First-principles data

Calculations on Cs4NaHg3F12 (Im-3m) with r2SCAN yield a shear elastic modulus of 17.6 GPa, an elastic modulus (E) of 46.7 GPa, a ν of 0.33, a density of 6.12 g/cm^3, a bulk modulus of 45.6 GPa and a universal anisotropy of 0.01. Calculations on BaAs2O6 (C2/c) with r2SCAN yield an EFG Vzz (Ba) of 9.62 ×10²¹ V/m², a (Vxx − Vyy)/Vzz at the Ba site of 0.34, a magnitude of the Ba quadrupole coupling constant of 54.9 MHz and a highest NQR transition frequency for Ba of 28.0 MHz. With PBEsol, we obtain for Gd2La2O3N (Pm) a theoretical energy band gap of 0.00 eV. With r2SCAN, we obtain for Ba3(CN2)2 (Immm) a volume-normalized absorption cross section of a small nanosphere in water (400–700 nm) of 27 μm²/μm³ and a volume-normalized absorption cross section of a small nanosphere in water (700–1350 nm) of 19 μm²/μm³. Calculations on body-centered cubic Mo (ε_[110] = -0.5%, uniaxial) with PBEsol yield an electronic density of states near the Fermi level (within about 0.2 eV) of 0.616 states/eV per atom, a Fermi-surface average of vF of 8.043 10⁵ m/s, a free-carrier plasma energy averaged over all directions of 8.841 eV, an orientationally averaged ρλ figure of merit of 5.876 10⁻¹⁶ Ω m², a total energy per atom referenced to zero strain of 0.418 meV atom⁻¹ and a uniaxial stress (+ tensile, − compressive) of -1.652 GPa. Measurements on Mo (Im-3m) find a product of resistivity and mean free path of 6.2 10⁻¹⁶ Ω m² (film, 295 K, by Fuchs' model, Fuchs-Sondheimer fit of resistivity against thickness). Measurements on unstrained Mo (Im-3m) find a plasma energy of 7.2 eV (295 K, Drude fit). Calculations on Mg5PdAg2 (Pbam) with r2SCAN yield a spectral reflectance R(λ) at 450 nm of 73 %, a spectral reflectance R(λ) at 550 nm of 79 %, a spectral reflectance R(λ) at 633 nm of 82 % and a spectral reflectance R(λ) at 650 nm of 82 %. With r2SCAN, we obtain for ScHfIrPt (F-43m) an average volume per atom of 17.5 Å³ per atom. Calculations on C6H6N4S4 (C2/c) with r²SCAN+rVV10 yield an n-type DOS effective mass of 4.1 mₑ, a conduction-band effective DOS at 300 K of 2e+20 cm⁻³, a splitting between the lowest and second-lowest conduction bands of 0.00 eV, an effective mass of a hole (m*h) of 8.9 mₑ, a valence-band density-of-states effective mass of 12 mₑ and a NV (300 K) of 9.9e+20 cm⁻³. With r2SCAN, we obtain for Ni3Rh8 (C2/m) a worst-axis resistivity scaling figure of merit ρ0 × λ of 11.5 ×10⁻¹⁶ Ω m². Calculations on P-1 Bi4O7 (010) grown on P-3m1 CaMg2Sb2 (0001) with r²SCAN+rVV10 yield a work of interfacial separation of 1.34 J m⁻², a shortest interatomic distance across the interface of 1.94 angstrom and an interfacial dipole shift of -0.48 eV. With r²SCAN+rVV10, we obtain for Tl3SiTe3 (P-1) a ΔHf of -0.31 eV atom⁻¹. With HSE06 + SOC, we obtain for TlLuS2 (R-3m) an intrinsic σ/τ along the a axis at 900 K of 0.00026 ×10¹⁸ per Ω m s and a σcc/τ at zero doping and T = 900 K of 0.00061 ×10¹⁸ per Ω m s.